Computed values

[PET-MAD-S 1.6 (machine-learned potential)] Au1 Br2 Cl1 Cs4 (#10): formation energy = -1.70 eV per atom
[DFT (r2SCAN)] B1 Ir1 Mg1 Pd2 (#123): resistivity times mean free path along worst axis = 94.0 ×10⁻¹⁶ Ω m²
[PBE0] alpha-AgSbS2 (C2/c), started as C2/c: calculated smallest direct gap = 2.966 eV [observed: band gap 1.7 eV (miargyrite)]
[hybrid DFT (HSE06)] O4 Sr1 Te1(010) surface (#13), slab thickness = 12.1 Å: calculated band gap = 3.88 eV
[WC] Al1 Au1 S2 (#166), under biaxial strain of +2% in the (0001) plane: calculated band gap = 1.58 eV
[DFT (r2SCAN)] Co6 La12 Sb1 (#204): plasma frequency = 1.92 eV, rms Fermi velocity = 2.54 ×10⁵ m/s, resistivity times mean free path = 36.3 ×10⁻¹⁶ Ω m², spin polarisation of current = 8 %
[r2SCAN+rVV10] C6H9ClN4O5 (P-1): electron density of states mass = 4.5 m_e, effective density of conduction states at 300 K = 2.4e+20 per cm³, distance to the next conduction band = 0.02 eV, hole mass = 3.0 m_e, hole density of states mass = 4.4 m_e, effective density of valence states at 300 K = 2.3e+20 per cm³
[r2SCAN+rVV10] (SnO₂)₀.₄₄₂(ZnO)₀.₃₉₅(Ga₂O₃)₀.₁₆₃ glass (remark: a learned potential made the glass; this method failed its lab check; its conductivities tend to be low): Allen-Feldman thermal conductivity (600 K) = 0.941 W/(m K)
[DFT (r2SCAN)] ordered Mg₀.₂Zn₀.₈O (#87) (remark: without LO-TO splitting): highest zone-center phonon frequency = 486 cm⁻¹
[DFT (r2SCAN)] CsRb3Sb2F10 (Amm2): formation energy = -2.83 eV per atom
[DFT (r2SCAN)] Cu1 F12 K4 Mg3 (#229): formation energy = -3.27 eV per atom
[DFT (r2SCAN)] Ag1 Co6 Ir1 Nb2 Ta2 (#160), 2/2 SL: calculated band gap = 0.00 eV
[hybrid DFT (HSE06)] Ba1 Gd2 Te4 (#62): calculated least direct gap = 1.46 eV
[r2SCAN+rVV10] Pa1 Te3 (#11): energy above hull = 0.0 meV/atom, cohesive energy = 4.47 eV/atom, density = 7.85 g/cm³, formation energy with spin-orbit coupling = -0.903 eV/atom
[r2SCAN+rVV10] Pt₃Ge(112)/Cu(110) interface: work of separation = 3.41 J/m², shortest distance across = 2.43 Å, contact potential = 0.600 eV
[r2SCAN+rVV10] Br6 K2 Na1 Y1 (#14): electrons per atom (filled shells, K 3p) = 6.0, band centre from the valence band top (filled shells, K 3p) = -11.55 eV, electrons per atom (filled shells, Y 4d) = 1.7, electrons per atom (filled shells, Br 4p) = 5.6, band centre from the valence band top (filled shells, Br 4p) = -0.92 eV
[r2SCAN+SOC] Ni2 Rh3 Ru1 (#70): orbital moments (spins along c, Ni) = 0.039 μB
[G0W0 and the Wannier-Mott model, for the lowest exciton, which may be dark or indirect] Ba1 In2 O4 (#14), r2SCAN-optimized structure (remark: with the binding by the Wannier–Mott model): calculated optical gap = 2.92 eV [observed: band gap 2.8 eV (monoclinic, powder, diffuse reflectance)]
[DFT (r2SCAN)] MnIn2AlS6 (C2/c): highest phonon frequency = 402 cm-1, highest longitudinal phonon frequency at gamma = 388 cm-1, mean phonon frequency = 215 cm-1, Debye temperature of the mean phonon frequency = 412 K, widest phonon gap = 0 cm-1, zero point energy = 39.9 meV/atom
[r2SCAN+rVV10] Be2 Se3 Zn1 (#33): net magnetic moment = 0.00 μB per atom
[r2SCAN+rVV10] olivine-type CaYbInS₄, at 300 kelvin: cubic forces at classical thermal displacements percent of harmonic = 21, four phonon percent of heat carrying phonons scattering = 9, tunnelling percent of conductivity = 4
[DFT (r2SCAN)] Hf1 Ir1 Rh1 Zn1 (#216): states at the Fermi level per eV per atom of its element (Hf 5d) = 0.12, states at the Fermi level per eV per atom of its element (Rh 4d) = 0.13, states at the Fermi level per eV per atom of its element (Ir 5d) = 0.085, states at the Fermi level per eV per atom of its element (Zn 3d) = 0.003
[r2SCAN+U+rVV10] Cl6 K2 V1 (#71): Curie temperature = 1.9 K, mean field temperature = 2.6 K, Curie Weiss temperature = 2.6 K, magnon bandwidth = 3.4 meV, spin wave stiffness = 8.3 meV Å², exchange stiffness = 0.02 pJ/m
[DFT (r2SCAN)] Mo2 Nb1 Ta6 (#12): elastic constant (C46) = -6.9 GPa